First-principles data

SrCdSi [P63/mmc] by WC → min. optical phonon freq. at Γ (imag. as negative) 28.14 cm-1
tetragonal Hf$_2$NbTe$_2$ [#139] by rVV10 → min. optical phonon freq. at Γ (imag. as negative) 50.69 cm-1
Zr2Ti2GeSi [P4mm], +1% biaxial strain in the (001) plane by HISS → min. optical phonon freq. at Γ (imag. as negative) 134.5 cm-1
Zr2VGa3 [R-3m] by r2SCAN → min. optical phonon freq. at Γ (imag. as negative) 99.73 cm-1
Pd5Pt [P4/mmm] by HSE06 → min. optical phonon freq. at Γ (imag. as negative) 61.05 cm-1
trigonal Cd$_2$Ga$_2$S$_5$ [#164], lattice parameters set to Mg$_2$Ga$_2$S$_5$ values by r2SCAN+D3(BJ) → min. optical phonon freq. at Γ (imag. as negative) 38.65 cm-1
ordered CdS0.25Se0.25Te0.5 [P-42m, tetragonal] by PET-MAD-S 1.6 (machine-learned potential) → min. optical phonon freq. at Γ (imag. as negative) 36.13 cm-1, average κ$_L$ at 300 K 4.046 W/mK, in-plane (⊥ c) lattice thermal conductivity at 300 K 4.106 W/mK, lattice thermal conductivity in the c direction at 300 K 3.927 W/mK, average lattice thermal conductivity of the isotopically pure crystal at 300 K 4.098 W/mK
triclinic RbSnInF$_6$ [#1] by r2SCAN (remark: doubtful) → min. optical phonon freq. at Γ (imag. as negative) 38.69 cm-1, average high-frequency dielectric constant 2.479, directionally averaged long-wavelength refractive index 1.575
rhombohedral Ge$_7$SSe$_5$Te [#160] by PET-OMat-S (machine-learned potential) → min. optical phonon freq. at Γ (imag. as negative) 26.86 cm-1, average κ$_L$ at 300 K 1.633 W/mK, in-plane (⊥ c) lattice thermal conductivity at 300 K 1.996 W/mK, lattice thermal conductivity in the c direction at 300 K 0.908 W/mK, average lattice thermal conductivity of the isotopically pure crystal at 300 K 1.652 W/mK
Cu2CdSnSTe3 [Cm] by r2SCAN → min. optical phonon freq. at Γ (imag. as negative) 47.55 cm-1
tetragonal ZrNbSn [#139], (110) in-plane biaxial strain of +2% by MACE-MPA-0 (machine-learned potential) → min. optical phonon freq. at Γ (imag. as negative) 74.34 cm-1
monoclinic Sn$_5$Ge$_4$Si$_3$ [#8] by PBEsol → min. optical phonon freq. at Γ (imag. as negative) 20.92 cm-1
orthorhombic Cs$_4$Cu$_3$Ag [#25], +2% (001) biaxial strain, out-of-plane dimension fixed by PBEsol → min. optical phonon freq. at Γ (imag. as negative) 15.80 cm-1
delafossite copper aluminum oxide [#166], under uniaxial strain of +1.6% in the [11-20] direction by r2SCAN+D4 → min. optical phonon freq. at Γ (imag. as negative) 157.4 cm-1, average high-frequency dielectric constant 5.234, directionally averaged long-wavelength refractive index 2.288; vs lab value: unstrained CuAlO2 (R-3m): electronic permittivity 3.6 (single crystal, along c, refractive index from interference fringes)
hexagonal Cu$_2$Si [#189] by PET-MAD-S 1.6 (machine-learned potential) → min. optical phonon freq. at Γ (imag. as negative) 88.79 cm-1
hcp aluminum by HISS → min. optical phonon freq. at Γ (imag. as negative) 151.1 cm-1
orthorhombic barium metaniobate (BaNb$_2$O$_6$) [#55] by HISS → min. optical phonon freq. at Γ (imag. as negative) 21.59 cm-1
rhombohedral MnMo$_4$ [#166] by PBEsol (remark: not the ground state) → min. optical phonon freq. at Γ (imag. as negative) 152.6 cm-1
trigonal CaAl$_2$SiSn [#156] by HSE06 → min. optical phonon freq. at Γ (imag. as negative) 76.36 cm-1
ZrS2Br2 [C2/m], +1% biaxial strain in the (001) plane by HSE06+D3 → min. optical phonon freq. at Γ (imag. as negative) 55.92 cm-1
tetragonal LaNiSiN [#129] by SevenNet-l3i5 (machine-learned potential) → min. optical phonon freq. at Γ (imag. as negative) 70.82 cm-1
rhombohedral HgAl$_2$Se$_2$ [#166] by PET-OMAD-S (machine-learned potential) (remark: doubtful: it relaxed to a cell whose proportions differ from the given one's by over 8%) → min. optical phonon freq. at Γ (imag. as negative) 18.90 cm-1
BaP4 [P21/c] by PET-OMAD-S (machine-learned potential) (remark: doubtful: it relaxed to a cell whose proportions differ from the given one's by over 8%) → min. optical phonon freq. at Γ (imag. as negative) -31.86 cm-1
tetragonal BaAg$_2$Br$_8$ [#97], under uniaxial strain of +2% in the [110] direction by r2SCAN (remark: doubtful: it relaxed to a cell whose proportions differ from the given one's by over 8%) → min. optical phonon freq. at Γ (imag. as negative) 31.89 cm-1